Calculated properties

formula & symmetry & system & method & remark & result & experiment \\
\hline
zinc-blende gallium phosphide & - & Sn diffusing interstitially, net charge 0 & r²SCAN & - & barrier to long-range migration in 3D 1.08 eV & - \\
CuNi$_{2}$Nb & Pmmn, no. 59 & - & r²SCAN & - & elastic stiffness constant C$_{11}$ 350 GPa; elastic stiffness constant C$_{12}$ 132 GPa; elastic stiffness constant C$_{13}$ 144 GPa; elastic stiffness constant C$_{22}$ 347 GPa; elastic stiffness constant C$_{23}$ 161 GPa; elastic stiffness constant C$_{33}$ 353 GPa & - \\
LuNaTe$_{2}$ & R-3m, no. 166 & - & PET-OMAD-S+D3(BJ) (machine-learned potential) & - & lowest optical-branch frequency at the BZ center (negative for an imaginary mode) 91.14 cm^-1 & - \\
Au$_{2}$AgPdMg$_{4}$ & R-3m, no. 166 & - & r²SCAN & - & C$_{abs}$/V of a small sphere in water (400–700 nm) 16 μm²/μm³; C$_{abs}$/V of a small sphere in water (700–1350 nm) 2.3 μm²/μm³ & - \\
C$_{9}$H$_{6}$O$_{7}$Sr & P-1, no. 2 & - & r²SCAN+rVV10 & - & elastic stiffness constant C$_{11}$ 35.6 GPa; elastic stiffness constant C$_{12}$ 7.3 GPa; elastic stiffness constant C$_{13}$ 33.9 GPa; elastic stiffness constant C$_{22}$ 53.3 GPa; elastic stiffness constant C$_{23}$ 7.8 GPa; elastic stiffness constant C$_{33}$ 106 GPa & - \\
NbS$_{4}$ & P-1, no. 2 & no spin & r²SCAN+rVV10 & - & density 3.08 g/cc; cohesive energy (E$_{coh}$) 4.53 eV per atom; D(E$_{F}$) 0.445 per eV per atom & NbS4 (amorphous): density 3.38 g/cm³ (mechanochemically prepared powder, gas pycnometry) \\
BaMgF4 & Cmcm & - & HSE & - & theoretical minimum direct band gap 9.452 eV & BaMgF4 (Cmc21): optical gap 9.5 eV (absorption onset from transmission and excitation spectra) \\
AuSbOSe & P2$_{1}$, no. 4 & - & HSE & - & theoretical E$_{gap}$ 2.33 eV & - \\
Rb$_{2}$Pb$_{2}$C$_{3}$O$_{9}$ & I2$_{1}$3, no. 199 & - & r²SCAN & - & mean atomic volume 15.2 A^3/atom & - \\
CuLa$_{3}$(1 0 0) & Pnma, no. 62 & 10.5 Å film & GGA-PBEsol & - & electron work function 3.06 eV & - \\
Au$_{2}$GeSSe$_{2}$ & Cmc2$_{1}$, no. 36 & - & GGA-PBEsol & - & mean atomic volume 26.2 A^3/atom & - \\
Fe$_{3}$Ni$_{2}$Cs$_{5}$O$_{10}$ & I-42d, no. 122 & - & the RPA on the spins' coupling (on r²SCAN+U's orbitals) & - & E$_{AFM}$ − E$_{FM}$ (RPA) -368 meV per magnetic atom & - \\
IrMn$_{2}$N(11-20) & P-6m2, no. 187 & 6.6 Å film & r²SCAN & doubtful: the cells may be in different spin or electronic states, so their differences needn't come from the stated change & electronic density of states near the Fermi level (within about 0.2 eV) 0.552 states/eV per atom; spin polarization around the Fermi energy 33.29 % & - \\
Ta10Ge6B & P-31m & - & r²SCAN & - & bulk modulus B$_{0}$ 217 GPa & - \\
AlFe$_{4}$Hf$_{3}$ & P4/mmm, no. 123 & - & r²SCAN & - & N(E$_{F}$) with SOC 0.33 per eV per atom; E$_{coh}$ with spin-orbit coupling 5.16 eV per atom & - \\
Ta6O & C2/m & at 20 GPa & GGA-PBEsol & without LO-TO splitting & maximum zone-center phonon frequency (no LO-TO splitting) 726 cm^-1 & - \\